Simulation summary

At the r2SCAN level, tetragonal Al2Ni5Ti (#139) shows an ε2^inter(3 eV) of 15 and an ε2^inter(5 eV) of 8.9.
According to r2SCAN, orthorhombic GaPd3La2 (#69) has a number of electrons in occupied 5d states per La atom of 2.0, a lanthanum 5d band centre (filled states only, Fermi level at zero) of -2.37 eV, a number of electrons in occupied 4f states per La atom of 0.2, a lanthanum 4f band centre (filled states only, Fermi level at zero) of -2.05 eV, a number of electrons in occupied 4d states per Pd atom of 9.3 and a palladium 4d band centre (filled states only, Fermi level at zero) of -3.08 eV.
At the r2SCAN level, Sc2GeS4 (Pnma) shows a band gap pressure coefficient of -38.6 meV/GPa, a computed V(dE_g/dV) of 1.68 eV, a computed change in the smallest direct energy gap per unit volumetric strain of 1.25 eV and a bulk modulus (K) of 43.4 GPa.
At the r2SCAN+rVV10 with HSE06 band edges level, the monolayer WSi2N4/Pt(100) interface (remark: this method failed a lab check: a barrier's change between two contacts, against spectra) shows an electron injection barrier of 1.88 eV and a hole injection barrier of 0.814 eV.
At the r2SCAN level, monoclinic Ca3Sr2P4 (#14) shows a modulus of rigidity of 34.4 GPa, an elastic modulus (E) of 84.5 GPa, a Poisson's ratio (μ) of 0.23, a mass per unit volume of 3.10 g/cm^3, a bulk modulus (K) of 50.9 GPa and a universal anisotropy index A^U of 0.24.
At the r2SCAN+rVV10 shifted to the HSE06 gap level, orthorhombic CaAgTl2Br5 (#36) shows a zero-frequency electronic refractive index of 2.07, a high-frequency relative permittivity of 4.28, a 589 nm refractive index of 2.15, an optical birefringence (λ → ∞) of 0.024, an optical birefringence at 589 nm of 0.030 and an Abbe value of 19.
According to r2SCAN, orthorhombic NbScB4 (#71) has an enthalpy of formation of -0.95 eV per atom.
According to r2SCAN, tetragonal RuNbVTa (#99) has a mass per unit volume of 11.27 g/cm^3, a mean nearest-neighbor separation of 2.698 angstrom, a length of lattice vector a of 3.136 angstrom, a c-axis length of 6.379 angstrom and an average nearest-neighbor distance at the 14-coordinate Nb site of 2.930 angstrom.
At the LDA+SOC level, bcc Fe (#229) (uniaxially strained by -1.6% along [111]) shows an electronic density of states near the Fermi level (within about 0.2 eV) of 1.023 states/eV per atom, a maximum site-projected spin moment of 1.991 Bohr magnetons and a max. abs. orbital moment on a single atom of 0.046 Bohr magnetons. In the lab, unstrained Fe (Im-3m) shows an ordered moment of 2.2 μB (for Fe, neutron scattering).
According to r2SCAN, monoclinic PdFe2Sc8 (#12) has a mass per unit volume of 4.18 g/cm^3.
At the r2SCAN level, orthorhombic Ga2Ag9Ca3 (#71) shows a reflectivity at 450 nm of 74 %, a reflectivity at 550 nm of 77 %, a reflectivity at 633 nm of 78 % and a reflectivity at 650 nm of 78 %.
According to r2SCAN, cubic Pt3CaO4 (#223) (remark: metallic, and in good metals electrons carry most of the heat) has a bulk/shear modulus ratio of 3.51, a longitudinal wave velocity of 4.95 km s⁻¹, a transverse speed of sound of 2.25 km s⁻¹, a Debye sound velocity vD of 2.53 km s⁻¹, a θD of 328 K and a minimum lattice thermal conductivity of 0.99 W m⁻¹ K⁻¹.